{"compound": "ScTbSb", "space_group": "P4/nmm", "method": "r2SCAN+rVV10", "number of 5p electrons per antimony atom in filled states": 3.8, "DOS-weighted average of E − EF over occupied Sb 5p states [eV]": -3.21}
{"compound": "Pd₂Ca₃", "space_group": "R-3", "method": "DFT-r2SCAN", "resistivity at room temperature with current parallel to a [μΩ·cm]": 24, "c-axis resistivity at room temperature [μΩ·cm]": 15}
{"compound": "Fe₂SnP₃O₁₂", "space_group": "R-3c", "system": "119Sn Mössbauer spectroscopy", "method": "DFT-r2SCAN", "δ(Sn) relative to CaSnO₃ or SnO₂ [mm/s]": 2.37, "quadrupolar splitting for Sn [mm/s]": 0.71, "main component Vzz of the EFG tensor at Sn [×10²¹ V/m²]": -8.52, "EFG asymmetry (Sn)": 0.00}
{"compound": "Ag₃Ba₂YO₆", "space_group": "P4/mmm", "system": "under 16 GPa", "method": "r2SCAN-L", "N(E) within ~0.4 eV of EF [states/eV per atom]": 0.100}
{"compound": "Bi₂Fe₂O₇", "space_group": "C2/m", "method": "DFT-HSE06", "remark": "doubtful", "cell volume per atom [Å³/atom]": 14}
{"compound": "AlAuHf", "space_group": "F-43m", "system": "+0.5% equibiaxial strain in (001)", "method": "HLE17", "calculated direct gap Eg,dir [eV]": 0.410}
{"compound": "Sn2C", "space_group": "I-4m2", "method": "HSE03+SOC", "calculated band gap [eV]": 0.0}
{"compound": "ScTbRb₂Te₄", "space_group": "P2/m", "system": "rubidium on the terbium site (Rb_Tb), defect formation energy minimized over growth conditions", "method": "r2SCAN+rVV10 with HSE06 band edges", "remark": "further charges may be stable", "defect formation energy with EF halfway between the VBM and CBM [eV]": 1.18}
{"compound": "C8H9NS", "space_group": "P21/c", "method": "r2SCAN+rVV10 shifted to the HSE06 gap", "direct absorption onset at α = 1 μm⁻¹ [eV]": 4.11, "calculated absorption onset energy minus bandgap [eV]": 0.05, "direct absorption onset at α = 10 μm⁻¹ [eV]": 4.30, "direct-transition absorption coefficient α(589 nm) [per μm]": 0.00, "ideal solar cell efficiency η (thickness L = 0.5 μm, direct absorption) [%]": 0.0}
{"compound": "CoP₂ (cobalt diphosphide)", "space_group": "P2₁/c", "system": "phosphorus-site vacancy (V_P), 4e site (0.34, 0.63, 0.13)", "method": "r2SCAN with HSE06 band edges", "trap level Et − Ev (+1/0) [eV]": 0.50, "trap depth Ec − Et (+1/0) [eV]": 0.27, "trap level Et − Ev (0/−1) [eV]": 0.55, "trap depth Ec − Et (0/−1) [eV]": 0.21}
{"compound": "Ga₂Au₂Mg₂Sr", "space_group": "R-3m", "method": "DFT-r2SCAN", "electronic density of states at the Fermi level N(EF) [per eV per atom]": 0.41}
{"compound": "ScRuGa5", "space_group": "P4/mmm", "system": "neutral Ga-on-Sc antisite, 28-atom cell", "method": "DFT-r2SCAN", "N(E) within ~0.4 eV of EF [states/eV per atom]": 0.403}
{"compound": "Cu₂MgSrGe₂", "space_group": "P-3m1", "method": "DFT-PBEsol", "lowest zone-centre optic mode frequency (negative when imaginary) [cm-1]": 81.56, "ab-plane electron-phonon resistivity at room temperature [μΩ·cm]": 15.76, "phonon-limited resistivity along the c axis at room temperature [μΩ·cm]": 25.84, "electron-phonon coupling parameter": 0.353, "mean free path of electrons at room temperature [nm]": 8.777}
{"compound": "beta-mercury(II) iodide", "system": "under 0.5 GPa", "method": "rVV10", "cell volume per atom [Å³/atom]": 38, "measured": "HgI2 (Cmc21) at ambient pressure: volume 40.75 Å³/atom (diffraction)"}
{"compound": "IrRhBaSi₂", "space_group": "I-4m2", "method": "DFT-r2SCAN", "main component Vzz of the EFG tensor at Si [×10²¹ V/m²]": 1.40, "EFG asymmetry (Si)": 0.72}
{"compound": "VRhS₄", "space_group": "C222₁", "method": "r2SCAN+rVV10", "cell volume per atom [Å³/atom]": 18}